{"formula": "Fe2Co3Ge", "sg": "No. 164", "case": "(0001) slab, top layer half a layer of Ge, then Co", "xc": "r²SCAN", "specific surface energy [J/m2]": 2.18}
{"formula": "non-crystalline Zr0.5Hf0.3La0.2O1.9", "xc": "r2SCAN+rVV10", "remark": "a learned potential made the glass", "high-frequency dielectric constant ε_∞": 4.49, "static dielectric constant (electronic + ionic)": 25.1}
{"formula": "YNbO2(SeO3)2", "sg": "No. 64", "xc": "r²SCAN", "calculated density [g cm⁻³]": 4.77, "energy relative to competing phases [meV/atom]": -15, "atomization energy per atom [eV/atom]": 5.33}
{"formula": "ordered Sn0.125Ge0.125Si0.75", "sg": "No. 6", "case": "[100]–[001] shear strain: +1.5%", "xc": "LC-ωPBE", "theoretical E_g^dir [eV]": 4.895}
{"formula": "YCo2Al8", "sg": "No. 55", "xc": "r²SCAN", "plasma frequency [eV]": 2.46, "square root of the mean-square Fermi velocity [×10⁵ m/s]": 3.17, "λ × ρ_0 [×10⁻¹⁶ Ω m²]": 29.2, "minimum plasma frequency [eV]": 1.55, "max. plasma freq. [eV]": 3.41, "resistivity × MFP along the best axis [×10⁻¹⁶ Ω m²]": 17.4}
{"formula": "CaO(100) on a CaO2(001) substrate, coincidence cell 2", "xc": "r2SCAN+rVV10 with HSE06 band edges", "valence-band offset (film minus the substrate) [eV]": 1.24, "conduction-band offset (film minus the substrate) [eV]": 1.44}
{"formula": "ZnMoF5", "sg": "No. 15", "xc": "r2SCAN+U", "Weiss constant θ [K]": 0.53}
{"formula": "ordered AgTe0.5S1.5", "sg": "No. 9", "xc": "HISS", "theoretical band gap [eV]": 2.10}
{"formula": "Y4SiTeSe2", "sg": "No. 10", "xc": "r2SCAN+rVV10", "shear modulus μ [GPa]": 46.1, "Young modulus [GPa]": 115, "Poisson's coefficient ν": 0.24, "calculated density [g cm⁻³]": 5.45, "K [GPa]": 74.3, "universal anisotropy factor A_U": 0.94}
{"formula": "MgPt2Ga", "sg": "No. 123", "case": "Pt-site Ni, 1 in every 16 substituted", "xc": "HSEsol", "N(E) within ~0.4 eV of E_F [states/eV per atom]": 0.194}
{"formula": "SrVRuAs2", "sg": "No. 119", "xc": "r²SCAN", "remark": "With all its spins parallel, the crystal lies 24 meV per spin above this order in r2SCAN, which is far more than in the model. So its spins don't follow the model, and none of these values can be relied on", "mean local plus induced spin moment per V atom [μB]": 1.15}
{"formula": "PbSiO3", "sg": "No. 221", "xc": "r2SCANh", "average volume per atom [Å³ per atom]": 10.1, "measured": "PbSiO3 (P2/c): volume = 14.79 Å³/atom (diffraction)"}